DFT results

compound & symmetry & case & experimental value & method & calculated band gap [eV] \\
\hline
Li$_2$LuO$_4$Sc & I$\bar{4}$m2 & - & - & PBE0 & 6.75 \\
copper iron sulfide & P$\bar{4}$m2 & - & CuFeS2 (chalcopyrite, I-42d): band gap 0.53 eV & HSE06 & 1.48 \\
cesium pyrosulfate & C2 & - & - & DD-r²SCANH with spin-orbit coupling & 9.94 \\
hexagonal lithium iodate & - & - & band gap 4.37 eV (room-temperature experimental gap) & HSE06 & 5.26 \\
Hg$_4$S$_6$Si & Cc & - & - & HSE06 & 1.28 \\
F$_{10}$Na$_3$Pb$_2$Tl$_3$ & C2/m & - & - & HSE06 & 3.82 \\
potassium & Im$\bar{3}$m & under uniaxial strain of -2% in the [110] direction & unstrained K (Im-3m): band gap 0 eV (a metal, no gap) & PBE & 0.00 \\
As$_4$GaIn$_3$ & P$\bar{4}$m2 & in the In$_3$GaP$_4$ lattice & unstrained In0.75Ga0.25As (alloy, F-43m): band gap 0.57 eV (12 K, band-to-band photoluminescence peak) & HSEsol & 1.13 \\
cobalt antimony sulfide & P2$_1$3 & - & CoSbS (phase not stated): band gap 0.69 eV (from high-temperature resistivity, resistivity Arrhenius fit) & r2SCAN & 0.81 \\
As$_2$Hg & P$\bar{3}$m1 & - & - & HSE06 & 0.62 \\
TaNSe & P213 & - & - & r²SCANh & 2.08 \\
L10 AuCu & P4/mmm & (110) surface, 10.0 Å film & - & RPBE & 0.00 \\
BrClK & I4/mmm & - & - & HSE06 & 3.41 \\
ζ-diiron nitride & - & - & - & r2SCAN & 0.00 \\
CrLa$_2$N$_6$Re & Fm$\bar{3}$m & - & - & PBEsol & 0.00 \\
β-potassium borohydride & - & - & - & HSE06 & 7.40 \\